According to r2SCAN+rVV10, K2PdBi2 (Cmcm, #63) has an effective mass of holes in the c direction of 1.1 m0, a hole effective mass along the a axis of 2.4 m0 and a m*_h,b of 3.7 m0.

According to HSE06 + SOC, BaCuTeF (P4/nmm, #129) has an electrical conductivity per relaxation time σ/τ of the undoped material at 900 K of 0.00012 ×10¹⁸ per Ω m s.

According to r2SCAN+rVV10, C14H14O7Zn (P21) has an elastic tensor component C44 of 4.8 GPa, an elastic tensor component C55 of 12.0 GPa, an elastic tensor component C66 of 4.8 GPa, an elastic tensor component C15 of -2.5 GPa, an elastic tensor component C25 of 3.4 GPa and an elastic tensor component C35 of 9.9 GPa.

At the r2SCAN level, KCd2GaO4 (I-42m, #121) shows a K 3p electron count per atom (filled states) of 6.0, a mean energy of the filled potassium 3p states measured from the valence band edge of -11.57 eV, a Cd 4d electron count per atom (filled states) of 9.9, a mean energy of the filled cadmium 4d states measured from the valence band edge of -6.58 eV, a Ga 4s electron count per atom (filled states) of 0.5 and a mean energy of the filled gallium 4s states measured from the valence band edge of -4.73 eV.

At the r2SCAN level, MgTi2Pt3 (P4/mmm, #123) shows a density of 12.70 g cm⁻³, an average nearest-neighbor distance of 2.744 angstrom, a lattice parameter a of 2.857 angstrom, a c-axis lattice parameter of 11.30 angstrom and an average Pt-site bond length (12 nearest neighbors) of 2.794 angstrom.

At the HISS level, RhPtCu4 (P4/mmm, #123) shows a theoretical bandgap of 0.00 eV.

According to r2SCAN+rVV10, BaPb5Br12 (C2/m, #12) has a V_zz at the Ba nucleus of 4.79 ×10²¹ V/m², an asymmetry parameter of the electric field gradient at Ba of 0.01, a magnitude of the Ba quadrupole coupling constant of 27.3 MHz and a Ba NQR frequency ν_NQR (highest line) of 13.7 MHz.

At the r2SCAN + SOC level, hole carriers in BaIn2O4 (P2_1/m, #11) shows a max. power factor/τ (T = 300 K) of 21 ×10¹⁰ W/(m K² s), a max. power factor/τ (T = 600 K) of 33 ×10¹⁰ W/(m K² s) and a max. power factor/τ (T = 900 K) of 36 ×10¹⁰ W/(m K² s).

According to r2SCAN, KTlTiO3 (C2/c) has an electron DOS mass m_de of 1.1 m0, an effective density of states at the conduction band edge at 300 K of 2.8e+19 cm⁻³, an energy separation to the next conduction band of 0.09 eV, a hole mass of 1.3 m0, a m_h* (DOS) of 3.5 m0 and an effective valence band density of states (300 K) of 1.6e+20 cm⁻³.

According to r2SCAN, ScInSn (Cmcm) has an elastic tensor component C11 of 124 GPa, an elastic tensor component C12 of 34.9 GPa, an elastic tensor component C13 of 64.0 GPa, an elastic tensor component C22 of 112 GPa, an elastic tensor component C23 of 28.2 GPa and an elastic tensor component C33 of 132 GPa.

According to r2SCAN, Sc2Ni2Sn (Immm) has a nearest-neighbour spacing d(Ni–Ni) of 2.33 angstrom, a nearest-neighbour bond length d(Ni–Sn) of 2.60 angstrom and a nearest-neighbour bond length d(Sc–Ni) of 2.70 angstrom.

According to r2SCAN+rVV10, C2H10Cl2N2O (P2_1/c, #14) has a ΔE_hull of 221 meV/atom, an energy of cohesion of 3.63 eV/atom and a density of 1.60 g cm⁻³.

According to r2SCAN, Nb2Pt9Zn (P4/mmm, #123) has an unscreened intraband plasma energy of 2.18 eV, a fraction of incident sunlight absorbed by an opaque specimen of 39 %, a VLT (10 nm film) of 10 %, a width of the hyperbolic frequency range of 0.00 eV and a mean interband ε″ (800–2500 nm) of 39.

At the r2SCAN+rVV10 level, K2BaHgSb2 (Pmc2_1, #26) shows a ΔE_hull of 0.0 meV/atom, an energy of cohesion of 2.49 eV/atom, a density of 5.20 g cm⁻³ and a heat of formation with spin-orbit effects included of -0.762 eV/atom.

According to mBEEF, Ba3RhC3N3 (P63/m) has a theoretical bandgap of 0.59 eV.

According to r2SCAN+U, Ba4Y2Cu6NiO15 (Cm, #8) has a bulk modulus B of 124 GPa.

According to r2SCAN+rVV10, Fd-3m YPt2(111) on R3m Sb2TeSe2(0001) (remark: this method failed a lab check: work of separation) has an interfacial work of separation of 1.96 J m-2.

According to PBEsol, zinc replacing gallium in Y3GaS6 (Cmc2_1, #36) (1-in-4 replacement) has a theoretical largest gap near E_F of 1.839 eV and a theoretical energy gap between occupied and unoccupied states of 0.000 eV. In the lab, undoped Y3GaS6 (Cmc21) shows a band gap of 2.88 eV (powder, optical absorption edge).

According to r2SCAN+rVV10, Na2InAlSn4 (P2_1, #4) (temperature: 300) has a lattice contribution to the thermal conductivity at 300 K, maximized over direction (Boltzmann equation, r2SCAN functional) of 1.18 W/mK, a κ_L (avg., isotopically pure, 300 K, r2SCAN-BTE) of 1.06 W/mK, a r2SCAN BTE 4ph share of heat-carrying phonon scattering at T = 300 K of 9.3 %, a r2SCAN BTE mean free path Λ_50 at 50% thermal conductivity accumulation at 300 K of 43.2 nm, a BTE-calculated LTC along the a axis at 300 K using r2SCAN of 1.06 W/mK and a b-axis κ_l at T = 300 K obtained by solving the BTE with the r²SCAN functional of 0.95 W/mK.

At the r2SCAN+rVV10 level, Ba2Nb5O9(001) on top of barium zirconate (100) shows a minimum atom–atom distance between film and substrate of 2.08 angstrom and an interface dipole barrier of 1.66 eV.

According to r2SCAN, ScHfAl2 (P4/mmm, #123) has a CIELAB lightness L* of 77, an a* of -1, a b* coordinate in CIELAB colour space of 4 and a chroma C* of 4.

According to r2SCAN, LiCdInF6 (P4_2nm, #102) has a V_zz at the Li nucleus of -0.037 ×10²¹ V/m², an asymmetry parameter of the electric field gradient at Li of 0.17, a magnitude of the Li quadrupole coupling constant of 0.036 MHz, a Li NQR frequency ν_NQR (highest line) of 0.018 MHz, a V_zz at the Cd nucleus of 5.31 ×10²¹ V/m² and an asymmetry parameter of the electric field gradient at Cd of 0.00.

According to HSE06, Zn3WN4 (P6_3mc, #186) has an E_f of -0.29 eV/atom.

At the r2SCAN+rVV10 with HSE06 band edges level, vanadium replacing aluminum in Ba2CaAl2P4 (C2/m, #12) (under the most favorable growth conditions for the defect) shows an E_form (E_F at midgap) of 0.76 eV.

According to r2SCAN, Y8Ga3Se4S (R-3m) has a reflectivity at 450 nm of 32 %, a reflectivity at 550 nm of 35 %, a reflectivity at 633 nm of 38 % and a reflectivity at 650 nm of 39 %.

At the r2SCAN level, Lu3Pd4 (R-3, #148) shows a ⟨q_Bader⟩(Lu) of 1.65 e and a ⟨q_Bader⟩(Pd) of -1.24 e.

According to r2SCAN+rVV10 shifted to the HSE06 gap, Ba2NdInS5 (Cmc2_1, #36) has a refractive index along the a axis at 589 nm of 2.50, a refractive index n along [010] at λ = 589 nm of 2.44 and a n (E ∥ c, λ = 589 nm) of 2.47.

According to r2SCAN, VPd2Au2 (I4/mmm, #139) has a 3d-projected local density of states at the Fermi level per eV per vanadium atom of 1.62, a 4d-projected local density of states at the Fermi level per eV per palladium atom of 0.46 and a 5d-projected local density of states at the Fermi level per eV per gold atom of 0.12.

According to HSE06 + SOC, a Ga0.4375Al0.5625N/Ga0.5625Al0.4375N heterostructure, (0001) orientation, at the in-plane lattice constant of Ga0.5625Al0.4375N has a ΔE_c (Ga0.5625Al0.4375N relative to Ga0.4375Al0.5625N) of -0.172 eV, a theoretical bandgap of Ga0.4375Al0.5625N of 4.419 eV and a theoretical bandgap of Ga0.5625Al0.4375N of 4.179 eV.

According to r2SCAN, BaBiAlO4 (P2_1/m, #11) has an Al 3p electron count per atom (filled states) of 0.7, a mean energy of the filled aluminum 3p states measured from the valence band edge of -3.01 eV, an O 2p electron count per atom (filled states) of 5.2 and a mean energy of the filled oxygen 2p states measured from the valence band edge of -1.92 eV.

According to r2SCAN+rVV10, platinum(100) on top of hexagonal niobium nitride (10-10), fit 3 has an interfacial work of separation of 2.85 J m-2, a minimum atom–atom distance between film and substrate of 2.03 angstrom and a contact potential across the interface of 0.316 eV.

According to PET-OMat-S (machine-learned potential), BaCuInSi2 (I-4m2, #119) (constrained to the BaCuAlSi2 lattice) has a wavenumber of the lowest-lying optical phonon at the Brillouin zone centre (negative if imaginary) of 49.85 cm-1.